DFT results

formula & space group & case & measured & theory & remark & result \\
\hline
Bi$_{3}$FeMo$_{2}$O$_{12}$ (bismuth iron molybdate) & C2/c & - & - & r²SCAN & - & cohesive energy 4.94 eV per atom \\
W$_{6}$Mn$_{23}$ & R$\bar{3}$m & double counting: fixed, bands: pbesol, kelvin: 600 & - & PBEsol+DMFT at 600 K with a fixed double counting, paramagnetic & - & paramagnet's gap by DMFT 0.0 eV; mass enhancement by DMFT 2.32; electronic heat capacity coefficient γ by DMFT, per formula unit 268.7 mJ/(mol K²); paramagnet's largest lasting local moment along one axis by DMFT 1.91 μB; largest instantaneous local moment along one axis by DMFT 2.75 μB \\
YSbSe$_{3}$ & P2$_{1}$/m & point defect Te$_{Sb}$ & - & r²SCAN+rVV10 with HSE06 band edges & - & transition level above valence band (+1/0) 0.64 eV; transition level below conduction band (+1/0) 0.70 eV; transition level above valence band (0/-1) 0.66 eV; transition level below conduction band (0/-1) 0.67 eV \\
CHKN$_{2}$ (monopotassium cyanamide) & P2$_{1}$2$_{1}$2$_{1}$ & - & - & r²SCAN+rVV10 & - & electron mass (along c) 0.62 m_e; electron mass (along b) 0.63 m_e; electron mass (along a) 0.69 m_e \\
Rb$_{2}$TeCl$_{4}$Br$_{2}$ & I4/mmm & +1.6% strain along [110], no Poisson relaxation & - & HSE06 & - & electron effective mass 0.57 m_e \\
BaRuF$_{5}$ & P2$_{1}$/c & - & - & r²SCAN & - & formation energy -2.91 eV/atom \\
gadolinium gallium garnet (GGG) & - & - & - & r²SCAN & - & mean spins with what they induce (Gd) 7 μB \\
Hf2Ti4Ge3C3 & C2/c & - & - & r²SCAN & - & band centre from the Fermi level (filled shells, Ge 4p) -3.25 eV; electrons per atom (filled shells, C 2p) 3.3; band centre from the Fermi level (filled shells, C 2p) -3.71 eV \\
Mn$_{3}$Fe$_{2}$RhAs$_{3}$ & Amm2 & - & - & r²SCAN & metallic, and in good metals electrons carry most of the heat & bulk over shear modulus 2.37; longitudinal sound speed 5.15 km/s; transverse sound speed 2.68 km/s; mean sound speed 3.00 km/s; Debye temperature 371 K; minimum lattice thermal conductivity 1.0 W/(m K) \\
La$_{2}$RuAg & P4/mmm & - & - & r²SCAN & - & reflectance (450 nm) 55 %; reflectance (550 nm) 54 %; reflectance (633 nm) 51 %; reflectance (650 nm) 51 % \\
SrCaAgSb & F$\bar{4}$3m & - & - & r²SCAN+rVV10 & - & electrons per atom (filled shells, Ag 4d) 9.9; band centre from the valence band top (filled shells, Ag 4d) -5.17 eV; electrons per atom (filled shells, Sb 5s) 1.8; band centre from the valence band top (filled shells, Sb 5s) -9.65 eV; electrons per atom (filled shells, Sb 5p) 4.7; band centre from the valence band top (filled shells, Sb 5p) -2.76 eV \\
La2SeO & P4/mmm & - & - & LDA & - & density of states within about 0.4 eV of the Fermi level 0.517 states/eV per atom \\
Th$_{4}$CSe$_{3}$ & Cmmm & - & - & r²SCAN & - & nearest neighbours (Th–C) 2.65 Å; nearest neighbours (Th–Se) 2.93 Å \\
Cu$_{2}$GaAlO$_{4}$ & P$\bar{3}$m1 & point defect Mg$_{Cu}$, optimal growth conditions for forming the defect & - & r²SCAN with HSE06 band edges & - & formation energy with Fermi level in mid gap 2.91 eV \\
MgRhIrGa & F$\bar{4}$3m & - & - & r²SCAN & - & mean Bader charge (Mg) 1.62 e; mean Bader charge (Rh) -0.83 e; mean Bader charge (Ir) -1.42 e; mean Bader charge (Ga) 0.63 e \\
BaZn$_{2}$(AsO$_{4}$)$_{2}$ & C2/c & - & BaZn2(AsO4)2 (P21/c): volume 15.90 Å³/atom (diffraction) & r²SCAN & - & volume 16.0 Å³/atom \\
MgRuO$_{4}$ & P2/c & - & - & r²SCAN & without scattering by spins & lattice thermal conductivity along a at 300 K by the Boltzmann equation in r2SCAN 6.56 W/(m K); lattice thermal conductivity along b at 300 K by the Boltzmann equation in r2SCAN 5.66 W/(m K); lattice thermal conductivity along c at 300 K by the Boltzmann equation in r2SCAN 13.15 W/(m K); mean lattice thermal conductivity with one isotope of each element at 300 K by the Boltzmann equation in r2SCAN 8.60 W/(m K); lattice thermal conductivity in its best direction at 300 K by the Boltzmann equation in r2SCAN 13.20 W/(m K) \\
CsMo$_{2}$O$_{2}$(PO$_{4}$)(P$_{2}$O$_{7}$) & P2/c & - & - & r²SCAN+U & - & field gradient Vzz (Cs) -6.04 ×10²¹ V/m²; field gradient's asymmetry (Cs) 0.21; quadrupole coupling size (Cs) 0.501 MHz; highest NQR line (Cs) 0.107 MHz; field gradient Vzz (Mo) 4.08 ×10²¹ V/m²; field gradient's asymmetry (Mo) 0.56 \\
C17H14ClCuN5O2 & P-1 & - & - & r²SCAN+rVV10 & - & quadrupole coupling size (Cl) 25.4 MHz; highest NQR line (Cl) 12.7 MHz \\
GdRuCu & Imma & Mössbauer hyperfine parameters of 155Gd & - & r²SCAN & - & isomer shift against a source in SmPd3 (Gd) 0.11 mm/s; quadrupole coupling (Gd) -0.87 mm/s; field gradient Vzz (Gd) -1.99 ×10²¹ V/m²; field gradient's asymmetry (Gd) 0.57 \\
Tl$_{5}$Si$_{2}$ & P$\bar{3}$m1 & ISPIN = 1 & - & r²SCAN & - & volume 28.0 Å³/atom \\
fcc Co(100)/tetragonal Ag$_{2}$BaGeS$_{4}$(001) interface & - & - & - & r²SCAN+rVV10 & - & shortest distance across 2.20 Å; interface dipole -0.193 eV \\
Ac$_{2}$TiP$_{2}$N$_{6}$ & R$\bar{3}$m & - & - & r²SCAN & - & energy above hull 25 meV/atom; cohesive energy 5.66 eV/atom; density 7.43 g/cm³; formation energy with spin-orbit coupling -1.365 eV/atom \\
AgCuTiTe3 & C2/m & holes & - & r²SCAN with spin–orbit coupling & The undoped crystal's own electrons and holes change the coefficient by 10 μV/K or more up to 10¹⁹ per cm³ at 300 K, up to 10²⁰ at 600 K and up to 10²⁰ at 900 K, and the second set's often at heavier doping and lower temperature too. Those values hang on the gap, and on giving electrons and holes the same relaxation time. r2SCAN usually makes a gap too narrow. HSE06 gives these bands a gap of 0.46 eV & Seebeck coefficient at 900 K (doping 1e+18 per cm³) 40 μV/K; Seebeck coefficient at 900 K (doping 1e+19 per cm³) 45 μV/K; Seebeck coefficient at 900 K (doping 1e+20 per cm³) 85 μV/K; Seebeck coefficient at 900 K (doping 1e+21 per cm³) 113 μV/K \\